First-principles data

- HfSi contact on CdTe(001): DFT (r2SCAN) areal energy density of the interface 0.68 J/m²
- V6Zn (space group R-3): DFT (r2SCAN) elastic constant C11 225 GPa, elastic constant C12 85.6 GPa, elastic constant C13 104 GPa, elastic constant C33 213 GPa, elastic constant C44 47.8 GPa, elastic constant C14 2.7 GPa
- triclinic La2SiO4(CO3) (space group P-1): DFT (r2SCAN) elastic constant C11 182 GPa, elastic constant C12 79.3 GPa, elastic constant C13 64.0 GPa, elastic constant C22 196 GPa, elastic constant C23 82.3 GPa, elastic constant C33 192 GPa
- orthorhombic AgGaTeSe (space group I2_12_12_1): r²SCAN+rVV10 elastic constant C11 65.8 GPa, elastic constant C12 44.0 GPa, elastic constant C13 44.9 GPa, elastic constant C22 72.6 GPa, elastic constant C23 46.7 GPa, elastic constant C33 62.4 GPa
- Ba3FeSbO7 (space group I4mm): r²SCAN+U nearest-neighbour Sb–O distance 1.91 Å, nearest-neighbour Fe–O distance 1.96 Å, nearest-neighbour Ba–O distance 2.58 Å
- tetragonal Ag2HgSnS4 (space group I-42m): HISS volume 24.6 Å³ per atom
- BaTiO3(110) (P4mm) deposited on Sb2S3(100) (Pnma): r²SCAN+rVV10 with HSE06 band edges VBO (BaTiO3 relative to Sb2S3) -1.39 eV, CBO (BaTiO3 relative to Sb2S3) 0.11 eV
- Ca3GeO(121) (Imma) on Mg2Sn(110) (Fm-3m): r²SCAN+rVV10 work of separation 1.17 J/m², shortest interatomic distance across the interface 2.76 Å, interface dipole Δ -1.57 eV
- tetragonal K2PdCl4 (space group P4/mmm): DFT (PBEsol) formation enthalpy -1.42 eV atom⁻¹ [lab value: formation enthalpy = -1110 kJ/mol (298.15 K, National Bureau of Standards selected thermochemical value)]
- tetragonal ThPaSi2O8 (space group I-4m2): DFT (r2SCAN) CBM effective mass 28.00 m0
- hexagonal SbSeCl (space group P6_3mc), isolated sheet, 2 monolayers: HSE06+D3 cleavage energy 0.22 J/m²
- monoclinic Y4GeAsS2 (space group P2/m): DFT (r2SCAN) ħω_p 3.87 eV, rms Fermi velocity ⟨v_F²⟩^(1/2) 7.86 ×10⁵ m/s, ρλ 25.9 ×10⁻¹⁶ Ω m², minimum unscreened plasma frequency 3.86 eV, ω_p,max 3.88 eV, product of bulk resistivity and mean free path (ρ_0λ) along the optimal axis 25.5 ×10⁻¹⁶ Ω m²
- orthorhombic Ni2Se (space group Cmcm): r²SCAN+rVV10 lowest zone-center optical phonon frequency (negative if imaginary) 100.7 cm⁻¹
- antiperovskite Mn3SnN: DFT (r2SCAN) (remark: without LO-TO splitting) highest optical phonon frequency at Γ 508 cm⁻¹
- monoclinic Sm2DyErN4 (space group P2/m): DFT (r2SCAN) volume 15.2 Å³ per atom
- tetragonal MgYPd2 (space group P4/mmm): DFT (r2SCAN) volume 18.7 Å³ per atom
- orthorhombic Hf2ZrIrAu2Al3 (space group Amm2), Hf_Al^× defect (site 2 of 2), 36-atom supercell, referenced to the pure elements: PET-OMat-S (machine-learned potential) formation energy E_f 1.11 eV
- rhombohedral Ba4Ir3NbO12 (space group R-3m): r²SCAN shifted to the HSE06 gap theoretical absorption edge offset above E_g 0.47 eV, energy at which direct absorption first reaches 10 per micrometre 1.97 eV, ideal solar cell efficiency η (thickness L = 0.5 μm, direct absorption) 18.8 %
- orthorhombic LiBF4 (space group Cmcm): PET-MAD-S 1.6 (machine-learned potential) volume 10.2 Å³ per atom [lab value: LiBF4 (P3121): volume = 12.67 Å³/atom (200 K, diffraction)]
- orthorhombic Ca4N2S (space group Cmcm), at T = 600 K: DFT (r2SCAN) single-grain lattice thermal conductivity κ_l (a axis, 100 nm grain) 2.5 W m⁻¹ K⁻¹, b-axis κ_ph within one 100 nm crystallite 1.7 W m⁻¹ K⁻¹, c-axis lattice thermal conductivity of a single 100 nm grain 1.8 W m⁻¹ K⁻¹
- triclinic MnTiV2O6 (space group P1): r²SCAN+U shear modulus μ 70.6 GPa, Young's modulus E 189 GPa, Poisson's ratio (μ) 0.34, D_calc 4.76 g/cc, bulk modulus (K) 198 GPa, universal anisotropy index A^U 0.36
- AlAs(110) (F-43m) deposited on AlInP2(112) (P-4m2) [zincblende (110)]: r²SCAN+rVV10 with dielectric-dependent hybrid r²SCAN band edges (remark: not checked against measurements) VBO (AlAs relative to AlInP2) 0.10 eV, CBO (AlAs relative to AlInP2) -0.03 eV
- monoclinic LiVO2F2 (space group P2_1/m): DFT (r2SCAN) energy above hull (E_hull) 21 meV/atom, cohesive energy (E_coh) 5.11 eV atom⁻¹, D_calc 3.24 g/cc
- Fm-3m Pd(110) on P-4m2 Ga2AsP(100) [zincblende (110)]: r²SCAN+rVV10 with HSE06 band edges (remark: this method failed a lab check: a barrier's change between two metals on one substrate) n-type barrier height 1.12 eV, p-type barrier height 0.638 eV